crystal & symmetry & system & theory & remark & result & experiment \\
\hline
LaYSe2 & R-3m & - & DFT-r2SCAN & - & volume per atom 26.1 A^3/atom & - \\
B2 cobalt monoaluminide & - & - & DFT (LDA) & doubtful & average band velocity magnitude at E$_F$ 2.969 10⁵ m/s & - \\
Ti$_2$BiNS$_2$ & #166 & - & DFT-r2SCAN & - & net spin moment 0.00 Bohr magnetons per atom & - \\
rutile tin(IV) oxide & - & -0.5% uniaxial strain along [001] & AM05 & - & total energy per atom referenced to zero strain 0.278 meV per atom; uniaxial stress (+ tensile, − compressive) -1.437 GPa & - \\
dibismuth tetroxide & #13 & - & DFT-HSE06 & - & theoretical VBM–CBM gap 1.22 eV & BiO2 (C2/c): optical gap 2.0 eV (at an unstated temperature) \\
KGdIrH6 & F-43m & - & DFT-r2SCAN & - & highest zone-centre vibrational wavenumber excluding the longitudinal-optical (LO) shift 1848 cm^-1; wavenumber of the softest optical phonon 86 cm^-1; frequency ω for in-phase motion of hydrogen and its periodic copies 1166 cm^-1 & - \\
Sn$_3$LiSe$_4$ & #221 & - & DFT-PBEsol & - & Allen–Dynes logarithmic average frequency 10.1 meV; London magnetic penetration depth of the defect-free crystal 69 nm; superconducting coherence length in the clean limit 123 nm; relative width of the superconducting gap distribution on the Fermi surface 23 %; λ⟨ω²⟩ 104 meV² & - \\
ZrSc$_2$N & #194 & - & DFT-r2SCAN & - & volume per atom 17.8 A^3/atom & - \\
RhHfSb & #186 & element: Sb & PBEsol, harmonic & - & PBEsol frequency of the lowest zone-center optical mode (imaginary given as negative) 77 cm^-1; PBEsol wavenumber of the highest mode at q = 0 with no LO-TO correction 210 cm^-1; minimum phonon wavenumber over wave vectors that double the unit cell (DFT-PBEsol, negative when imaginary) 52 cm^-1; PBEsol minimum phonon frequency ω$_{min}$ (negative if imaginary, otherwise set to 0) 0 cm^-1; maximum lattice vibrational frequency at the PBEsol level 215 cm^-1; PBEsol mean phonon frequency ⟨ω⟩ 142 cm^-1 & - \\
tetragonal LaC2 & I4/mmm & +1% biaxial strain in the (001) plane & DFT-PBEsol & - & volume per atom 16.8 A^3/atom & unstrained LaC2 (I4/mmm): volume 16.95 Å³/atom (diffraction) \\
lithium hexafluorotantalate & #148 & - & DFT-r2SCAN & - & formation enthalpy -3.49 eV per atom & - \\
Au$_2$Li$_7$N$_3$ & #166 & - & DFT-HSE06 & - & theoretical VBM–CBM gap 1.02 eV & - \\
Al$_2$CuRh & #225 & - & PET-OMat-S (machine-learned potential) & - & bulk modulus B 152 GPa & - \\
TiZrC & #160 & - & revPBE & - & electronic density of states near the Fermi level (within about 0.2 eV) 0.535 states/eV per atom; average band velocity magnitude at E$_F$ 3.283 10⁵ m/s & - \\
NiMnAs & #189 & - & r2SCAN+rVV10 & - & theoretical VBM–CBM gap 0.00 eV & - \\
PbMgLi$_2$ & #225 & - & DFT-r2SCAN & - & volume per atom 19.2 A^3/atom & volume 19.49 Å³/atom (diffraction) \\